## trigonal SrMg₂Sb₂(0001) grown on cubic InSb(111)A
r²SCAN+rVV10 results
work of separation: 0.866 J/m²
shortest distance across: 2.88 Å
interface dipole: -0.379 eV

## CaTeO3 [P21]
r2SCAN results
electron density of states mass: 3.2 m_e
effective density of conduction states at 300 K: 1.4e+20 per cm³
distance to the next conduction band: 0.44 eV
hole mass: 5.3 m_e
hole density of states mass: 4.1 m_e
effective density of valence states at 300 K: 2.1e+20 per cm³

## α-NaAlO₂ [R3̄m, #166]
r2SCAN results
mean on site force constant (Na): 93 N/m
mean on site force constant (Al): 321 N/m
mean on site force constant (O): 245 N/m

## hexagonal yttrium nitride (YN) [P6₃/mmc, #194]
r2SCAN results
shear modulus: 55 GPa
Young's modulus: 146 GPa

## tetragonal lanthanum gold zinc germanide (La₂Au₄ZnGe₃) [P4̄m2, #115]
r2SCAN results
reflectance (450 nm): 51 %
reflectance (550 nm): 51 %
reflectance (633 nm): 53 %
reflectance (650 nm): 53 %

## monoclinic Ca₁₅PbGe₁₆O₄₈ [Cm, #8], start: r²SCAN
GW (G₀W₀@r²SCAN) results
computed band gap: 3.63 eV

## cubic chromium manganese cobalt silicide (CrMnCoSi) [F4̄3m, #216]
r2SCAN results
nearest neighbours (Cr–Co): 2.44 Å
nearest neighbours (Cr–Mn): 2.44 Å
nearest neighbours (Mn–Si): 2.44 Å

## Sn3Te2S10 [P-1]
r²SCAN+rVV10 results
magnetic moment: 0.00 μB per atom

## T2-MgAl₂C₂, Sc atom occupying a Mg lattice site (Sc(Mg))
r²SCAN with HSE06 band edges results
remark: further charges may be stable
transition level above valence band (+1/0): 1.84 eV
transition level below conduction band (+1/0): 0.66 eV

## triclinic GaAlSTeSe [P1, #1], P1 ordered phase, 71% dissimilar pairs
HLE17 results
computed band gap: 2.44 eV

## monoclinic calcium lanthanum titanium oxide (CaLa₃Ti₄O₁₂) [Pm, #6]
r²SCAN+U results
field gradient Vzz (Ca): -2.58 ×10²¹ V/m²
field gradient's asymmetry (Ca): 0.20
quadrupole coupling size (Ca): 2.55 MHz
highest NQR line (Ca): 0.544 MHz

## VRh [Pm-3m]
MS2 results
volume: 14.0 Å³ per atom
lab value: VRh (P4/mmm): volume 13.58 Å³/atom (diffraction)

## orthorhombic lanthanum indium selenide (LaInSe₂) [Amm2, #38]
r²SCAN+rVV10 results
volume: 26.2 Å³ per atom

## monoclinic Sc₄GeTe₄ [C2/m, #12]
r²SCAN+rVV10 results
volume: 26.5 Å³ per atom

## rhombohedral Bi₂Sb₂Po₃Se₃ [R3m, #160]
r²SCAN+rVV10 results
mean Bader charge (Bi): 0.93 e
mean Bader charge (Sb): 0.57 e
mean Bader charge (Po): -0.22 e
mean Bader charge (Se): -0.78 e

## hexagonal PtSn(101̄0) grown on trigonal NiTe₂(0001)
r²SCAN+rVV10 results
work of separation: 0.83 J/m²
shortest distance across: 2.86 Å
contact potential: -0.17 eV